At the r2SCAN level, BaCd(SeO3)2 (space group Pnma) shows a mean atomic volume of 16.2 Å³ per atom. Measurements on it find a volume of 16.10 Å³/atom (273 K, diffraction).

At the r2SCAN level, Ce2PmHoN4 (space group P2/m) shows a mean atomic volume of 15.8 Å³ per atom.